Simulation summary

Be2PdS3 in P-4m2, No. 115
functional: PBEsol, harmonic
PBEsol first phonon gap edge ratio (upper/lower, 1 if gapless): 1.21
ZPE (PBEsol): 65.1 meV per atom
harmonic lattice entropy at 298 K from PBEsol phonons: 115.2 J/(mol K)

ilmenite-type zinc metasilicate (ZnSiO3)
functional: PET-OMAD-S (machine-learned potential)
third-law entropy at 298.15 K: 72.45 J/(mol K)
lab value: ZnSiO3 (phase not stated): standard entropy = 21.4 cal/(mol K) (298 K)

cadmium germanium nitride (CdGeN2) in R-3m, No. 166
functional: DFT-LDA
third-law entropy at 298.15 K: 85.04 J/(mol K)

AlGe2Y2 in P4/mbm, No. 127
functional: PBEsol, quasi-harmonic to first order, at constant pressure, with the electrons' part, if any
isobaric heat capacity Cp at room temperature (PBEsol): 122.5 J/(mol K)

rock-salt MgS in Fm-3m
functional: DFT (PBEsol)
directionally averaged linear coefficient of thermal expansion (CTE) at room temperature: 14.96 10⁻⁶/K
average Grüneisen parameter at room temperature: 1.650
Cp(300 K): 46.00 J/(mol K)
third-law entropy at 298.15 K: 50.52 J/(mol K)
lab value: linear thermal expansion coefficient = 14.6 10⁻⁶/K (cubic), heat capacity = 45.58 J/(mol K) (298 K), standard entropy = 50.3 J/(mol K) (cubic, 298 K)

Yb2NiCu in Amm2
functional: PBEsol, quasi-harmonic to first order, at constant pressure
isobaric heat capacity Cp at room temperature (PBEsol): 102.8 J/(mol K)

AlB2-type TaB2 in P6/mmm, at 9 GPa
functional: PET-OMAD-S (machine-learned potential)
lowest q = 0 optical phonon frequency ν_opt (minus sign if imaginary): 414.2 cm-1
directionally averaged linear coefficient of thermal expansion (CTE) at room temperature: 7.332 10⁻⁶/K
α⊥c(300 K): 1.293 10⁻⁶/K
αc at room temperature: 19.41 10⁻⁶/K
average Grüneisen parameter at room temperature: 1.990
Cp(300 K): 49.29 J/(mol K)
lab value: TaB2 (AlB2 type, P6/mmm) at ambient pressure: heat capacity = 48.12 J/(mol K); TaB2 (P6/mmm) at ambient pressure: linear thermal expansion coefficient = 8.2 10⁻⁶/K, linear thermal expansion coefficient = 5.85 10⁻⁶/K (polycrystal, in the basal plane, 298 to 1023 K, high-temperature X-ray diffraction), linear thermal expansion coefficient = 7.14 10⁻⁶/K (polycrystal, along c, 298 to 1023 K, high-temperature X-ray diffraction)

CrLiNi2O4 in Cmmm, No. 65
functional: a learned potential, quasi-harmonic to first order, at constant pressure, on a structure that the potential relaxed and DFT didn't
MLIP-predicted specific heat at constant pressure at room temperature: 156.0 J/(mol K)

Al3MgRh4 in P4/mmm, No. 123
functional: r²SCAN, harmonic
high-to-low edge ratio of the lowest-lying vibrational band gap at the r2SCAN level (1 if no gap opens): 1.19
zero-point energy (ZPE) calculated with r2SCAN: 44.4 meV per atom
vibrational entropy S_vib at 298 K (r2SCAN): 198.4 J/(mol K)

HfSiTe in P4/nmm
functional: r²SCAN+rVV10, harmonic, at constant volume
harmonic heat capacity CV at 298 K (r2SCAN): 69.3 J/(mol K)

niobium diarsenide (NbAs2) in C2/m, No. 12
functional: PET-OMAD-S (machine-learned potential)
directionally averaged linear coefficient of thermal expansion (CTE) at room temperature: 8.141 10⁻⁶/K
average Grüneisen parameter at room temperature: 1.368
Cp(300 K): 70.59 J/(mol K)
third-law entropy at 298.15 K: 90.75 J/(mol K)

BNPrRu in P4/nmm, No. 129
functional: PBEsol, quasi-harmonic to first order, at constant pressure, with the electrons' part, if any
isobaric heat capacity Cp at room temperature (PBEsol): 82.4 J/(mol K)

rock-salt lead selenide (PbSe)
functional: DFT (PBEsol)
average Grüneisen parameter at room temperature: 2.192
Cp(300 K): 51.04 J/(mol K)
third-law entropy at 298.15 K: 101.44 J/(mol K)
lab value: Grüneisen parameter = 2 (powder, 298 K, thermodynamic), heat capacity = 48.6 J/(mol K) (300 K), standard entropy = 24.48 cal/(mol K) (clausthalite, 298 K)

zinc-blende cadmium selenide (CdSe) in F-43m, No. 216
functional: PET-OMAD-S (machine-learned potential)
directionally averaged linear coefficient of thermal expansion (CTE) at room temperature: 3.025 10⁻⁶/K
average Grüneisen parameter at room temperature: 0.328
Cp(300 K): 48.20 J/(mol K)
third-law entropy at 298.15 K: 86.66 J/(mol K)
lab value: CdSe (P63mc): linear thermal expansion coefficient = 3.8 10⁻⁶/K (300 K), heat capacity = 11.8 cal/(mol K); CdSe (α, P63mc): standard entropy = 86.3 J/(mol K) (298.15 K, emf)

Cs6Cu7Cd8Bi31 in R3, element: Cs
functional: a learned potential, harmonic, on a structure that the potential relaxed and DFT didn't
upper edge divided by lower edge of the lowest-frequency gap in the phonon spectrum computed with a machine-learning force field (1 without a gap): 1.06
ZPE (MLIP): 14.1 meV per atom
vibrational entropy at 298 K from a machine-learning potential: 2933 J/(mol K)
cesium phonon band centre from a machine-learned interatomic potential: 39 cm-1
rms displacement of Cs along one axis at 298 K from a machine-learned potential: 0.241 Å

RuNiAl2 in Fm-3m
functional: PET-OMAD-S (machine-learned potential)
lowest q = 0 optical phonon frequency ν_opt (minus sign if imaginary): 214.8 cm-1
directionally averaged linear coefficient of thermal expansion (CTE) at room temperature: 9.622 10⁻⁶/K
average Grüneisen parameter at room temperature: 1.800
Cp(300 K): 89.28 J/(mol K)
third-law entropy at 298.15 K: 95.08 J/(mol K)